ZnVGe [P4/nmm] by SevenNet-l3i5 (machine-learned potential) => lowest zone-centre optic mode frequency (negative when imaginary) 78.18 cm^-1
B19 WIr, -2.25% biaxial strain in the (010) plane, other dimensions held by DFT-PBEsol => lowest zone-centre optic mode frequency (negative when imaginary) 114.7 cm^-1
Ta2CoRu5 [I4/mmm], at 6 GPa by DFT-PBEsol => lowest zone-centre optic mode frequency (negative when imaginary) 70.30 cm^-1
YRuSi [P4/nmm] by DFT-HSE06 => lowest zone-centre optic mode frequency (negative when imaginary) 134.8 cm^-1
HfPtSSe3 [P3m1], +4.5% biaxial strain in the (0001) plane by r2SCAN+D3(BJ) => lowest zone-centre optic mode frequency (negative when imaginary) 23.84 cm^-1
Mo3S5Se [P3m1] by r2SCAN+D3(BJ) => lowest zone-centre optic mode frequency (negative when imaginary) 26.07 cm^-1
ZrVCu [Imma] by PET-OMat-S (machine-learned potential) => lowest zone-centre optic mode frequency (negative when imaginary) 93.75 cm^-1
Ti3Ir2Ga3 [P-62m] by PET-OMAD-S (machine-learned potential) => lowest zone-centre optic mode frequency (negative when imaginary) 98.13 cm^-1
Sr2Zn3 [P-3m1] by DFT-PBEsol => lowest zone-centre optic mode frequency (negative when imaginary) 49.48 cm^-1, 300 K lattice-scattering resistivity in the basal plane 23.50 μΩ·cm, c-axis electron-phonon resistivity at 300 K 46.48 μΩ·cm, λ 0.448, electron mean free path at 300 K 6.196 nm
BaTiNb2O8 [C2/m] by DFT-PBEsol => lowest zone-centre optic mode frequency (negative when imaginary) 27.26 cm^-1, relative permittivity ε_r (electronic contribution, averaged over directions) 4.122, isotropically averaged refractive index n(λ → ∞) 2.030
CaPtLi2 [P4/mmm], on the lattice of CaPtAu2 by rev-vdW-DF2 => lowest zone-centre optic mode frequency (negative when imaginary) 29.18 cm^-1
InGa2SbAs4 [Pmm2] by DFT-r2SCAN => lowest zone-centre optic mode frequency (negative when imaginary) -34.51 cm^-1
Ra2LaMoO6 [Fm-3m], -0.5% biaxial strain in the (001) plane by DFT-PBEsol => lowest zone-centre optic mode frequency (negative when imaginary) -56.86 cm^-1
Sc2CH2 [P-3m1] by PET-OMat-S (machine-learned potential) => lowest zone-centre optic mode frequency (negative when imaginary) 199.0 cm^-1
AlSbSiS [P3m1] by rev-vdW-DF2 => lowest zone-centre optic mode frequency (negative when imaginary) 71.00 cm^-1
Ba3Zr2SnO9 [P-3m1] by DFT-PBEsol => lowest zone-centre optic mode frequency (negative when imaginary) 87.85 cm^-1, relative permittivity ε_r (electronic contribution, averaged over directions) 4.769, orientation-averaged phonon thermal conductivity at 300 K 4.599 W m⁻¹ K⁻¹, lattice thermal conductivity perpendicular to the c axis at 300 K 4.604 W m⁻¹ K⁻¹, c-axis lattice thermal conductivity at 300 K 4.591 W m⁻¹ K⁻¹, isotropic average of the lattice thermal conductivity tensor at 300 K in the absence of isotopic disorder 4.620 W m⁻¹ K⁻¹
Ba2AlSbO6 [Fm-3m] by PET-OMAD-S (machine-learned potential) => lowest zone-centre optic mode frequency (negative when imaginary) 134.8 cm^-1, orientation-averaged phonon thermal conductivity at 300 K 7.592 W m⁻¹ K⁻¹, isotropic average of the lattice thermal conductivity tensor at 300 K in the absence of isotopic disorder 7.625 W m⁻¹ K⁻¹
TiFeCoSi [F-43m] by BEEF-vdW => lowest zone-centre optic mode frequency (negative when imaginary) 242.7 cm^-1
MgIrSb [F-43m] by DFT-HSE06 => lowest zone-centre optic mode frequency (negative when imaginary) 149.3 cm^-1
AlGa2P2Sb [Cm] by DFT-PBEsol => lowest zone-centre optic mode frequency (negative when imaginary) 69.68 cm^-1
ReNCl4 [I4], at 4 GPa by DFT (LDA) => lowest zone-centre optic mode frequency (negative when imaginary) 144.4 cm^-1
ordered Ga1.5Al0.5NP [R3m] by DFT-r2SCAN => lowest zone-centre optic mode frequency (negative when imaginary) 72.09 cm^-1
SrAl2O4 [Pnma], at 5 GPa by DFT-PBEsol => lowest zone-centre optic mode frequency (negative when imaginary) 108.2 cm^-1, relative permittivity ε_r (electronic contribution, averaged over directions) 3.679, isotropically averaged refractive index n(λ → ∞) 1.918 [expt.: SrAl2O4 (P21) at ambient pressure: refractive index 1.663 (at 589 nm, greatest principal value)]
TaW2Ru [C2/m] by SevenNet-l3i5 (machine-learned potential) => lowest zone-centre optic mode frequency (negative when imaginary) 63.45 cm^-1
WNbS2Se2 [P-6m2], on the lattice of WVS2Se2 by HSE06+D3(BJ) => lowest zone-centre optic mode frequency (negative when imaginary) 35.85 cm^-1
Pd2InF8 [C2/m] by HISS => lowest zone-centre optic mode frequency (negative when imaginary) 70.08 cm^-1
In5SiS4 [I4/m] by PET-OMAD-S (machine-learned potential) => lowest zone-centre optic mode frequency (negative when imaginary) 60.87 cm^-1
K2NiF4-type Sr2TiO4, +1.2% shear strain between [110] and [001] by DFT-PBEsol => lowest zone-centre optic mode frequency (negative when imaginary) 112.8 cm^-1, relative permittivity ε_r (electronic contribution, averaged over directions) 5.027, isotropically averaged refractive index n(λ → ∞) 2.242 [expt.: unstrained Sr2TiO4 (I4/mmm): electronic permittivity 4.5 (powder, infrared reflectivity fit)]
ordered Sn0.5Ge0.4Si0.1 [Imm2], at 2 GPa by DFT-PBEsol => lowest zone-centre optic mode frequency (negative when imaginary) 29.65 cm^-1
SrMg2P2O8 [R-3], on the lattice of BaMg2P2O8 by DFT-PBEsol => lowest zone-centre optic mode frequency (negative when imaginary) 10.27 cm^-1, relative permittivity ε_r (electronic contribution, averaged over directions) 2.835, isotropically averaged refractive index n(λ → ∞) 1.684, Δn (n_e − n_o) -0.001
ordered Mg0.25Cd0.25Hg0.25Zn0.25Se [Pm] by DFT-r2SCAN => lowest zone-centre optic mode frequency (negative when imaginary) 27.28 cm^-1
ordered In0.5Ga0.5BN2 [Amm2] by DFT-r2SCAN => lowest zone-centre optic mode frequency (negative when imaginary) 122.3 cm^-1, relative permittivity ε_r (electronic contribution, averaged over directions) 5.908, isotropically averaged refractive index n(λ → ∞) 2.431